First-principles data

compound  space group  system  method  remark  result  lab value
KUCl6  No. 5  -  DFT-HSE06  -  computed band gap 3.8 eV  -
Zr3Se4  -  film with its surfaces parallel to the (001) planes, t ≈ 12 Å, outermost Se atoms replaced with Te  DFT-r2SCAN  -  density of states within about 0.2 eV of the Fermi level 0.378 states/eV per atom  -
K2MnV2O7  No. 113  -  r2SCAN+U  -  distance to the next valence band of its spin 0.62 eV  -
K2ZrI6  No. 148  -  r2SCAN+rVV10  -  nearest neighbours (Zr–I) 2.87 Å; nearest neighbours (K–I) 3.50 Å  -
BaLa2S4  No. 62  -  r2SCAN+rVV10  -  field gradient Vzz (Ba) 4.03 ×10²¹ V/m²; field gradient's asymmetry (Ba) 0.81; quadrupole coupling size (Ba) 23.0 MHz; highest NQR line (Ba) 12.7 MHz  -
BaIrO3 (barium iridium trioxide)  No. 186  -  DFT-r2SCAN  -  computed band gap 0.0 eV  BaIrO3 (9R, C2/m): optical gap = 0.15 eV (single crystal, approximate, gap opening below the 180 K magnetic transition)
SiS2 (silicon(IV) sulfide)  No. 14  -  DFT-HSE06  -  computed least direct gap 4.29 eV  -
C4H14F4N2O2V  P-1  -  r2SCAN+rVV10 shifted to the HSE06 gap  -  onset of direct absorption at 1 per μm 7.25 eV; computed onset above band gap 3.05 eV; onset of direct absorption at 10 per μm 7.40 eV; direct absorption at 589 nm 0.00 per μm; efficiency of an ideal solar cell 0.5 μm thick by direct absorption 0.0 %  -
Sr3IrO6(010)  No. 14  outermost layer O, subsurface O and SrO  DFT-r2SCAN  -  surface energy 1.2 J/m²  -
VFe5Al2  No. 139  -  DFT-r2SCAN  -  field gradient Vzz (V) 1.02 ×10²¹ V/m²; field gradient's asymmetry (V) 0.00; quadrupole coupling size (V) 1.29 MHz; highest NQR line (V) 0.276 MHz; field gradient Vzz (Al) -1.27 ×10²¹ V/m²; field gradient's asymmetry (Al) 0.00  -
BaSr2Ga2Si2  -  film with its surfaces parallel to the (010) planes, about 12 Å thick, orientation given in the ordered crystal's axes, with lanthanum in place of the outermost barium  DFT-r2SCAN  -  density of states within about 0.2 eV of the Fermi level 0.491 states/eV per atom  -
Na2SnF6 (sodium hexafluorostannate(IV))  No. 136  -  DFT-r2SCAN  -  energy above hull 0.0 meV/atom; cohesive energy 4.13 eV/atom; density 3.61 g/cm³; formation energy with spin-orbit coupling -2.936 eV/atom  Na2SnF6 (tetragonal): density = 3.64 g/cm³
LaAsTe  No. 62  n-type carriers  HSE06 + SOC  -  highest power factor over relaxation time (300 K) 5.6 ×10¹⁰ W/(m K² s); highest power factor over relaxation time (600 K) 17 ×10¹⁰ W/(m K² s); highest power factor over relaxation time (900 K) 29 ×10¹⁰ W/(m K² s)  -
Rb2NiSe3  No. 11  -  DFT-r2SCAN  -  volume 30 Å³ per atom  -
RuNbO4  No. 109  -  DFT-r2SCAN  -  reflectance (450 nm) 31 %; reflectance (550 nm) 29 %; reflectance (633 nm) 31 %; reflectance (650 nm) 31 %  -
Ca2Ir3Ge  No. 166  -  DFT-r2SCAN  -  quadrupole coupling size (Ge) 24.5 MHz; highest NQR line (Ge) 4.09 MHz  -
Mg3Zn5S5Se3  No. 156  -  PET-OMat-S+D3(BJ) (machine-learned potential)  -  shear modulus (Hill average) 24.47 GPa; Young's modulus (Hill average) 65.08 GPa; elastic constant C11 99.66 GPa; elastic constant C12 51.32 GPa; elastic constant C13 40.33 GPa; elastic constant C33 111.0 GPa  -
PdSi on Si(110)  -  -  r2SCAN with HSE06 band edges  -  electron barrier 0.639 eV; hole barrier 0.480 eV  -
Sr3ScP3  No. 62  at T = 600 K  r2SCAN+rVV10  -  frequency below which heat is carried in 100 nm grains (50%) 54 cm-1; frequency below which heat is carried in 100 nm grains (90%) 168 cm-1  -
PtCu2Ag5(111)  No. 123  -  DFT-r2SCAN  -  surface energy 1.2 J/m²  -
FeGa2S4  P-3m1  -  r2SCAN+rVV10  -  Curie Weiss temperature 17 K  Curie-Weiss temperature = -160 K (from the magnetic susceptibility)
NdScSi  No. 139  -  DFT-PBEsol  -  volume 24 Å³ per atom  -
(NH4)2PdBr6  No. 225  -  DFT-HSE06  -  computed least direct gap 1.20 eV; computed band gap with spin-orbit coupling 1.11 eV  -
C10H8I2N2Pt  No. 15  under 1 GPa  DD-r2SCANH  -  computed smallest direct gap 3.371 eV  -
La2Rh3IrAs4  P-4m2  -  DFT-r2SCAN  -  energy of formation -1.0 eV per atom  -
La2Ag3CuAl4  No. 115  -  rSCAN  doubtful: it includes the strain energy of another functional's geometry  energy of formation -0.4 eV per atom  -
AmCm3Zr4O14  No. 166  -  DFT-r2SCAN  -  other spins edge below the valence band top 1.01 eV; other spins edge above the conduction band bottom 0.93 eV  -
NbVO4  No. 12  -  r2SCAN+U shifted to the HSE06 gap  -  refractive index at long wavelengths 2.14; electronic permittivity 4.59; refractive index at 589 nm 2.23; birefringence at long wavelengths 0.113; birefringence at 589 nm 0.136; Abbe number 15  -
La2Pd6Si  No. 164  -  DFT-r2SCAN  -  plasma frequency 3.67 eV; rms Fermi velocity 4.04 ×10⁵ m/s; resistivity times mean free path 17.2 ×10⁻¹⁶ Ω m²; lowest plasma frequency 2.86 eV; highest plasma frequency 4.91 eV; resistivity times mean free path along best axis 10.2 ×10⁻¹⁶ Ω m²  -
δ-molybdenum mononitride  No. 186  -  optB88-vdW  -  spin moment of Mo 0.00 μB  -
ScZrTi  No. 187  -  DFT-r2SCAN  -  mean interband ε2 from 800 to 2500 nm 33  -
TaON  C2/m  Si on N's site, site 4i at 0.05 0 0.86, in the growth that favours it most  r2SCAN with HSE06 band edges  further charges may be stable  formation energy with Fermi level at valence band top (charge +1) 3.80 eV; formation energy with Fermi level at valence band top (charge 0) 6.87 eV; formation energy with Fermi level at valence band top (charge -1) 9.63 eV  -